1. orthorhombic Cl3Gd2N (Ibam, #72): PBE largest site-resolved magnetic moment 6.77 μ_B, magnetization 0.00 T, ferromagnetic stabilization energy relative to the lowest competing magnetic order -4 meV per magnetic atom
2. SrGaSiH (P3m1), +3.6% biaxial strain in the (0001) plane, other dimensions held: HSE06@PBE calculated lowest direct bandgap 1.086 eV
3. Mg3ZnO4 (P4/mmm), -2.4% biaxial strain in the (001) plane, other dimensions held: rigid-ion Morse (force field) elastic strain energy 15.37 meV atom⁻¹, average in-plane stress (tensile positive) -11.79 GPa
4. tetragonal CrF4Tl (P4/mmm, #123): r²SCAN net magnetization 0.0 μ_B/atom
5. (100)-oriented orthorhombic ordered Hf0.5Ti0.5Si surface (Pmn2_1, #31), film thickness 5.6 Å: PW91 density of states N(E) averaged over approximately EF ± 0.2 eV 0.518 states/eV per atom
6. orthorhombic B3NiTiW2 (Cmcm, #63): r2SCAN+rVV10 net magnetization 0.0 μ_B/atom
7. hexagonal AuBiK (P6_3/mmc, #194): r²SCAN calculated density 7.22 g cm⁻³, energy of cohesion 2.52 eV/atom, Fermi-level density of states 0.44 per eV per atom
8. orthorhombic perovskite potassium niobate: HSE06 calculated Eg (direct) 4.36 eV
9. tetragonal NOTi2 (P4/mmm, #123): PBE modulus of rigidity 132 GPa, elastic modulus 336 GPa
10. orthorhombic Pt2Ta (Immm, #71): r2SCAN+rVV10 calculated density 20.22 g cm⁻³, E_hull (compound itself excluded from the hull) 11 meV atom⁻¹, energy of cohesion 7.67 eV/atom, Fermi-level density of states 0.49 per eV per atom
11. β-N2SZr2, +3% strain along [1-100], no Poisson relaxation: LDA me* 0.44 mₑ
12. trigonal Al3IMgTe4 (P-3m1, #164): HSE06 calculated Eg (direct) 1.70 eV
13. orthorhombic BaTe4Y (Cmcm, #63): a learned potential, which relaxed it where DFT didn't MLIP-optimized volume 35.19 A^3/atom, MLIP formation energy of the MLIP-relaxed structure -1.346 eV/atom, MLIP hull distance at the MLIP-optimized geometry 88 meV atom⁻¹
14. hexagonal cobalt(II) oxide (CoO) (P6_3/mmc, #194), double counting: following, kelvin: 600: PBEsol+DMFT at 600 K, paramagnetic calculated energy gap of the paramagnetic state from dynamical mean-field theory 3.3 eV, maximum persistent local magnetic moment along one axis in the paramagnetic state (DMFT) 2.9 μ_B, largest equal-time local moment along one axis in DMFT 2.89 μ_B
15. Th2AgAuIn2 (P63mc), temperature: 1200: PET-MAD mean linear thermal expansion coefficient from 300 to 1200 K by molecular dynamics with a universal interatomic potential 9.7 ×10⁻⁶ K⁻¹, largest minus smallest linear CTE along the crystallographic axes (300 to 1200 K, molecular dynamics with a foundation potential) 5.6 ×10⁻⁶ K⁻¹
16. Pa3As4 (I-43d), no spin: r²SCAN formation energy from the elements -1.2 eV/atom
17. trigonal NTaTi (P3m1, #156): PBEsol bulk resistivity at room temperature 21 micro-ohm cm
18. CsKO (F-43m): r²SCAN average volume per atom 26 A^3/atom
19. cubic ordered Rb0.5K0.5MgF3 (Fm-3m, #225): PET-OMAD-S (machine-learned potential) Hill-averaged shear modulus GH 45.28 GPa, Young's modulus (Voigt–Reuss–Hill average) 112.5 GPa, Γ-point frequency of the computational cell's topmost phonon branch 475.4 1/cm, energy relative to the composition-weighted average of KMgF3 and RbMgF3 in their Pm-3m forms 1.896 meV atom⁻¹, isotropic Poisson ratio (VRH) 0.242, aggregate compressional wave velocity VP 6.042 km/s
20. hexagonal Ba2CoO6Sb (P-6m2, #187): r2SCAN+U calculated density 6.67 g cm⁻³, E_hull (compound itself excluded from the hull) 42 meV atom⁻¹
21. Ni2BiTe (P-6m2): PBEsol bulk resistivity at room temperature 17 micro-ohm cm
22. tetragonal calcium oxalate (CaC2O4) (P4_2/mnm, #136): HSE06 calculated Eg (direct) 5.42 eV
23. tetragonal As2CoU (P4/nmm, #129): PBE average volume per atom 18 A^3/atom; vs observed: volume = 17.95 Å³/atom (diffraction)
24. triclinic CaNa2O4Zr (P-1, #2): MACE-MPA-0+D3(BJ) (machine-learned potential) formation energy from the elements -2.9 eV/atom
25. tetragonal CoO2Rb (P4/nmm, #129): r2SCAN+U+rVV10 calculated density 4.84 g cm⁻³, E_hull (compound itself excluded from the hull) 5 meV atom⁻¹; vs observed: CoO2Rb (orthorhombic, Pbca): density = 4.46 g/cm³ (powder, directly measured, not X-ray density)
26. cubic potassium hexafluorosilicate, at 9 GPa: PBEsol softest optical mode frequency at q = 0 (negative if unstable) 139.4 1/cm, mean phonon thermal conductivity κph at a temperature of 300 K 4.263 W/mK, isotopically pure lattice thermal conductivity κ_pure at 300 K, averaged over x, y and z 4.284 W/mK
27. La2Pt7 (R-3m), no spin: r²SCAN formation energy from the elements -1.0 eV/atom
28. tetragonal BeCoFe2Si2 (I4/mmm, #139): r²SCAN net magnetization 0.0 μ_B/atom
29. C15 CaPd2: PBE formation energy from the elements -0.7 eV/atom
30. alpha-magnesium antimonide, -1.5% [11-20] uniaxial strain: PET-MAD-S 1.6+D3(BJ) (machine-learned potential) softest optical mode frequency at q = 0 (negative if unstable) 79.90 1/cm
31. rhombohedral Be2La2MgO6 (R-3m, #166): r2SCAN+rVV10 net magnetization 0.0 μ_B/atom
32. willemite-II silicon nitride, at 15 GPa: r²SCAN average volume per atom 9 A^3/atom; vs observed: Si3N4 (P63/m) at ambient pressure: volume = 10.42 Å³/atom (diffraction)